First-principles data

Within r2SCAN + SOC, Pt6Rh2V (space group C2/m, #12) is found to have a V orbital magnetic moment (spin quantization axis along b) of 0.029 μB. Within DFT-PBEsol, H2SSr2 (space group P-3m1, #164) is found to have an ε(0) of 9.4. SrRh5As2 (space group Immm) was studied in DFT-r2SCAN, where its degree of cancellation of the positive thermal expansivity contribution by negative-γ phonon modes at T = 300 K (r2SCAN meta-GGA) equals 0.00 %, its fully quasi-harmonic mean linear thermal expansivity at T = 300 K computed with r2SCAN equals 12.9 ppm/°C and its thermal stress coefficient on Si (CTE from r2SCAN) equals 2.26 MPa/K. B6Co21MnMo (space group F-43m, #216) was studied in DFT-r2SCAN, where its magnetization equals 1.25 T and its Fermi-level spin polarization equals -56 %. Within DFT-r2SCAN, FrSm(SeO4)2 (space group P-3) is found to have a density of states effective mass for electrons of 0.58 m_0, a Nc at 300 K of 1.1e+19 cm⁻³, a splitting between the lowest and second-lowest conduction bands of 1.17 eV, a mh of 8.4 m_0, a mdh* of 13 m_0 and a hole effective density of states (Nv) at 300 K of 1.2e+21 cm⁻³. Ag3Br10K4 (space group I4/mmm, #139) was studied in r2SCAN+rVV10, where its 3p orbital population per K atom (occupied states) equals 6.0, its EF-referenced center of mass of the occupied K 3p partial DOS equals -12.95 eV, its 4d orbital population per Ag atom (occupied states) equals 9.6, its EF-referenced center of mass of the occupied Ag 4d partial DOS equals -3.86 eV, its 4p orbital population per Br atom (occupied states) equals 5.5 and its EF-referenced center of mass of the occupied Br 4p partial DOS equals -2.03 eV. A neutral O monovacancy in delafossite AgO2Sc (space group R-3m, #166) was studied in DFT-r2SCAN, where its total magnetic moment change ΔM upon vacancy formation equals 0.00 μB. Within DFT-r2SCAN, NiScS2 (space group P3m1) is found to have a 3d orbital population per Ni atom (occupied states) of 8.8, an EF-referenced center of mass of the occupied Ni 3d partial DOS of -1.84 eV, a 3d orbital population per Sc atom (occupied states) of 1.8, a 3p orbital population per S atom (occupied states) of 4.8 and an EF-referenced center of mass of the occupied S 3p partial DOS of -4.08 eV. W3Ta in contact with a-ZrO2 was studied in r2SCAN with HSE06 band edges (remark: a learned potential made the glass; doubtful), where its EF − Ev at the interface equals 3.961 eV. Experiment gives O6RbScSe2 (P63mc) an optical gap of 4.9 eV (298 K, UV-vis diffuse reflectance). O6RbScSe2 (space group P63mc, #186) was studied in r2SCAN0, where its calculated bandgap equals 7.08 eV. Sc2MoCr (space group P4mm) was studied in DFT-r2SCAN, where its Curie–Weiss temperature equals 476 K and its bandwidth of spin-wave excitations equals 316 meV. RbSe5Tl (space group Cm, #8) was studied in r2SCAN+rVV10, where its elastic modulus c11 equals 39.9 GPa, its elastic modulus c12 equals 22.3 GPa, its elastic modulus c13 equals 20.9 GPa, its elastic modulus c22 equals 32.9 GPa, its elastic modulus c23 equals 15.4 GPa and its elastic modulus c33 equals 39.9 GPa.